Formula  Symmetry  Case  Functional  Volume per atom [Å³ per atom]  expt.
α-AlF<sub>3</sub>  R-3c  -1.5% (0001) biaxial strain  PET-OMat-S (machine-learned potential)  11.3  unstrained AlF3 (R-3c): volume = 10.92 Å³/atom (diffraction)
RbNa<sub>2</sub>AlH<sub>6</sub>  R3  -  DFT (PBEsol)  12.7  -
PtCoO2  R-3m  +1.5% biaxial strain in the (0001) plane  CHGNet 0.3.0 (machine-learned potential)  10.9  -
NbOTe  P4/nmm  -  r2SCAN+rVV10  18.7  -
CsNaO  P4/nmm  -  HSE06 hybrid DFT  22.4  -
Rb2Ge2O5  R-3c  -  r2SCAN+rVV10  19.1  -
Sr6GaGe  Amm2  -  r2SCAN meta-GGA  42.2  -
Lu<sub>3</sub>Os  Pnma  -  r2SCAN meta-GGA  24.3  -
Nd3Fe4O12  Pm  -  r2SCAN+U  11.8  -
MgZn<sub>3</sub>S<sub>4</sub>  P-43m  -  PET-MAD-S 1.6 (machine-learned potential)  20.3  -
RbAu<sub>3</sub>S<sub>2</sub>  C2/m  -  DFT (PBE)  30.0  -
LiGaSiS<sub>4</sub>  I-4  -  r2SCAN meta-GGA  21.3  -
GaB<sub>3</sub>As<sub>4</sub>  P-43m  -  PET-OMat-S (machine-learned potential)  16.3  -
Rb<sub>2</sub>CuAuSe<sub>2</sub>  P2/m  -  r2SCAN meta-GGA  31.0  -
Mg<sub>3</sub>AuGa<sub>5</sub>  P-62m  -  r2SCAN meta-GGA  18.1  -
Na4BaO3  R3  -  r2SCAN meta-GGA  15.5  -